Calculated properties

ZrPt8 (space group C2/m) by MACE-MPA-0 (machine-learned potential) → atomic volume 16.1 A^3/atom
wurtzite GaAs (space group P63mc) by r2SCAN meta-GGA → atomic volume 22.7 A^3/atom [observed: GaAs (F-43m): volume = 22.59 Å³/atom (diffraction)]
KCeAgSe3 (space group P21/m) by r2SCAN+rVV10 → atomic volume 28.4 A^3/atom
rhombohedral Li4Cd2Sn (space group R-3m) by r2SCAN meta-GGA → atomic volume 18.5 A^3/atom
triclinic C15H9NO2 (space group P-1) by r2SCAN+rVV10 → atomic volume 9.4 A^3/atom
monoclinic Cs5As3O10 (space group C2/c) by r2SCAN+rVV10 → atomic volume 22.1 A^3/atom
Li2ZnSnSTe3 (space group Cm) by DFT (PBEsol) → atomic volume 27.5 A^3/atom
tetragonal Ti2Tl (space group I4/mmm) by HSE06 hybrid DFT → atomic volume 18.5 A^3/atom
hexagonal La2Ag6AlGa3 (space group P-6m2) by r2SCAN meta-GGA → atomic volume 20.3 A^3/atom
open-framework silicon (Si24) (space group Cmcm) by r2SCAN meta-GGA → atomic volume 20.7 A^3/atom [observed: Si (Fd-3m): volume = 20.02 Å³/atom (300 K, diffraction)]
orthorhombic PbGe3Se2Te2 (space group Fmm2) by HISS → atomic volume 28.3 A^3/atom
Be2BO3H (space group R-3c) by DFT (PBEsol) → atomic volume 9.6 A^3/atom